DFT (r2SCAN) predicts that tetragonal La₂Ni₄GeP₃ in P4̄m2, tetragonal has an elastic modulus c11 of 216 GPa, an elastic modulus c12 of 88.4 GPa, an elastic modulus c13 of 103 GPa, an elastic modulus c33 of 206 GPa, an elastic modulus c44 of 95.6 GPa and an elastic modulus c66 of 60.1 GPa.
r2SCAN with HSE06 band edges gives a Ho_Ga center in monoclinic ordered Ga₀.₂₅Al₀.₇₅N in Pm, monoclinic an unpaired electron count excluding 4f shells at charge +1 of 1 and an unpaired electron count excluding 4f shells at charge 0 of 0.00.
r2SCAN+rVV10 and r2SCAN gives orthorhombic BaCaMgSb₂ in Cmc2₁, orthorhombic (remark: signs depend on the cell's orientation) an e15 component of the piezoelectric stress tensor of 0.08 C/m², an e24 component of the piezoelectric stress tensor of 0.21 C/m², an e31 component of the piezoelectric stress tensor of -0.09 C/m², an e32 component of the piezoelectric stress tensor of 0.41 C/m² and an e33 component of the piezoelectric stress tensor of -0.23 C/m².
hybrid DFT (HSE06) gives Ba3V2O8 in R-3m a computed min. direct gap of 5.55 eV and a bandgap calculated with spin–orbit coupling (SOC) of 5.37 eV. In experiments on it, the optical gap is 3.57 eV (powder, diffuse reflectance edge) and the optical gap is 4.0 eV (rhombohedral, fundamental absorption boundary, optical absorption).
r2SCAN with HSE06 band edges predicts that interstitial Ag in alpha-quartz SiO2 in P3221 (remark: further charges may be stable) has a (+1/+2) defect level above the top of the valence band of 0.50 eV, a (+1/+2) defect level below the bottom of the conduction band of 7.28 eV, a (-1/+1) defect level above the top of the valence band of 5.99 eV and a (-1/+1) defect level below the bottom of the conduction band of 1.79 eV.
DFT (r2SCAN) predicts that orthorhombic TiMn₅Rh₆ in Cmmm, orthorhombic has a free-carrier plasma frequency of 3.99 eV, an rms band velocity at the Fermi level of 3.94 ×10⁵ m/s, a product of electrical resistivity ρ and carrier mean free path λ of 14.5 ×10⁻¹⁶ Ω m², a lowest free-carrier plasma energy of 3.96 eV, a maximum Drude plasma frequency of 4.04 eV and a resistivity–mean free path product along the best axis of 14.2 ×10⁻¹⁶ Ω m².
DFT (r2SCAN) gives Zr4InGaC2 in P-6m2 a V/N of 18 Å³ per atom.
r2SCAN+U gives pyroxene LiGe₂VO₆ a principal component of the electric field gradient at the lithium site of 0.05 ×10²¹ V/m², a quadrupole asymmetry parameter for lithium of 0.67, a magnitude of the Li quadrupole coupling constant of 0.049 MHz, a highest pure quadrupole resonance frequency of lithium of 0.026 MHz, a principal component of the electric field gradient at the vanadium site of -7.74 ×10²¹ V/m² and a quadrupole asymmetry parameter for vanadium of 0.14.
DFT (r2SCAN) gives LaS2 in Pnma (at 600 K) a force from third-order IFCs as % of that from second-order IFCs at classical thermal displacements of 25, a four-phonon percentage of the total scattering rate of heat-carrying phonons of 8 and an off-diagonal contribution to lattice thermal conductivity in percent of 16.
DFT (r2SCAN) predicts that tetragonal CaCuZn₆ in P4/mmm, tetragonal has a free-carrier plasma frequency of 6.88 eV, an rms band velocity at the Fermi level of 8.91 ×10⁵ m/s, a product of electrical resistivity ρ and carrier mean free path λ of 9.76 ×10⁻¹⁶ Ω m², a lowest free-carrier plasma energy of 5.97 eV, a maximum Drude plasma frequency of 7.29 eV and a resistivity–mean free path product along the best axis of 8.60 ×10⁻¹⁶ Ω m².
DFT (r2SCAN) predicts that triclinic Pr₂(C₂O₄)(HPO₃)₂·4H₂O in P1̄, triclinic has an electron effective mass of 21.00 m0.
DFT (r2SCAN) predicts that FeCuSb2 in P-3m1 has an average Bader volume per Fe atom of 12.9 Å^3, an average Bader volume per Cu atom of 14.0 Å^3 and an average Bader volume per Sb atom of 25.2 Å^3.
DFT (r2SCAN) gives cubic HfAuGa in F4̄3m, cubic a m_e* (DOS) of 1.2 m0, an effective density of states for electrons at T = 300 K of 3.3e+19 cm^-3, a splitting between the lowest and second-lowest conduction bands of 1.26 eV, a valence-band hole effective mass of 0.91 m0, a DOS effective mass m*_DOS (holes) of 4.5 m0 and a valence-band effective DOS at 300 K of 2.4e+20 cm^-3.
r2SCAN+rVV10 gives Sb(0001) deposited on HfGeO₄(001) (scheelite structure) an interface spacing of 2.82 Å.
r2SCAN+rVV10 with HSE06 band edges gives Fm-3m BaO(100) on P21/c Bi2O3(10-1) a hole barrier from the film into the substrate of 0.156 eV and an electron barrier from the substrate into the film of 0.322 eV.
DFT (r2SCAN) predicts that tetragonal Sc₂AuSn in I4/mmm, tetragonal has a worst-axis resistivity scaling figure of merit ρ_0 × λ of 19.4 ×10⁻¹⁶ Ω m².